{"formula": "YScO3 (yttrium orthoscandate)", "sg": "No. 161", "xc": "r2SCAN meta-GGA", "remark": "without LO-TO splitting", "highest-frequency Γ mode without LO–TO splitting [cm-1]": 649}
{"formula": "CaAl2Si2-type BaMg2As2", "sg": "P-3m1", "xc": "DFT (PBEsol)", "remark": "without LO-TO splitting", "highest-frequency Γ mode without LO–TO splitting [cm-1]": 266}
{"formula": "ZnSe (zinc monoselenide)", "case": "+2.4% biaxial strain in the (001) plane", "xc": "DFT (PBEsol)", "remark": "without LO-TO splitting", "highest-frequency Γ mode without LO–TO splitting [cm-1]": 203, "measured": "unstrained ZnSe (zinc blende, F-43m): highest zone-centre phonon 205 cm⁻¹ (powder, 300 K, Raman scattering)"}
{"formula": "TlGaSe2 (thallium gallium selenide)", "sg": "No. 140", "case": "on the lattice of TlInSe2", "xc": "DFT (PBEsol)", "remark": "without LO-TO splitting", "highest-frequency Γ mode without LO–TO splitting [cm-1]": 247}
{"formula": "rock-salt lithium hydride", "xc": "PET-OMAD-S (machine-learned potential)", "remark": "without LO-TO splitting", "highest-frequency Γ mode without LO–TO splitting [cm-1]": 541, "measured": "highest zone-centre phonon 592 cm⁻¹ (zone-centre TO phonon)"}
{"formula": "BeMoO4 (beryllium molybdate)", "sg": "No. 216", "xc": "DFT (PBEsol)", "remark": "without LO-TO splitting", "highest-frequency Γ mode without LO–TO splitting [cm-1]": 1041}
{"formula": "Se1 Si1 Ti1", "sg": "No. 129", "xc": "DFT (PBEsol)", "remark": "without LO-TO splitting", "highest-frequency Γ mode without LO–TO splitting [cm-1]": 403}
{"formula": "RbCdF3 (rubidium trifluorocadmate)", "sg": "No. 221", "case": "on the lattice of CsCdF3", "xc": "DFT-LDA", "remark": "without LO-TO splitting", "highest-frequency Γ mode without LO–TO splitting [cm-1]": 417}